Computed values

- Ce₃Tl in #221: DFT (r2SCAN) strongest Raman line efficiency 0 ×10⁻⁹ per cm per sr, total Raman efficiency 0 ×10⁻⁹ per cm per sr
- YPtSn in #189: DFT (r2SCAN) nearest neighbours (Pt–Sn) 2.79 Å, nearest neighbours (Y–Pt) 3.03 Å
- ordered Ga₀.₂₅Al₀.₇₅N in #6: evGW0 from r²SCAN least direct gap by evGW0 5.72 eV; vs measured: Ga0.25Al0.75N (alloy, wurtzite, P63mc): band gap 5.25 eV (film, 300 K, deep-UV photoluminescence)
- TlCaMnBr₆ in #147: r²SCAN+U+rVV10 sizes of spin moments (with spin-orbit coupling, Mn) 4.45 μB
- FeVO₃ in #161: hybrid DFT (HSE06) mean altermagnetic splitting in HSE06 0.048 eV
- La2Pd2SiAs in P-6m2: DFT-PBEsol (remark: without LO-TO splitting) highest zone-center phonon frequency 292 cm-1
- RhCu₂Ga in #123: hybrid DFT (HSE06) density of states within about 0.2 eV of the Fermi level 0.165 states/eV per atom, mean Fermi velocity 8.702 10⁵ m/s
- Li3CmTe3 in R-3: r²SCAN+rVV10 largest spin moment within a sphere 6.83 μB
- Ba₂N in #129: DFT (r2SCAN) calculated band gap 0.00 eV; vs measured: Ba2N (R-3m): band gap 0 eV (metallic, no gap)
- ZnBe2S3 in Fdd2, F on S's site, site 16b at 0.02 0.42 0.62: hybrid DFT (HSE06) transition level above valence band (+1/-1) 2.75 eV, transition level below conduction band (+1/-1) 1.35 eV
- KBaP₃O₉·3H₂O in #2: r²SCAN0 volume 12.2 Å³/atom
- Mg₂SnGeN₄ in #31: DFT (r2SCAN) static dielectric constant 9.2
- AgPdO(PO₄) in #2: DFT (r2SCAN) bulk over shear modulus 2.70, longitudinal sound speed 5.18 km/s, transverse sound speed 2.58 km/s, mean sound speed 2.90 km/s, Debye temperature 378 K, minimum lattice thermal conductivity 1.1 W/(m K)
- Y2CTe in R-3m: DFT (r2SCAN) formation energy -1.08 eV/atom
- Ta9As in Cmcm: r²SCAN+rVV10 density 16.00 g/cm³, energy above competing phases 25 meV/atom, cohesive energy 7.96 eV/atom, states at Fermi level 0.89 per eV per atom
- TiO₂ in #12: DFT (r2SCAN) formation energy -3.30 eV/atom; vs measured: TiO2 (phase not stated): formation enthalpy -3.266 eV/atom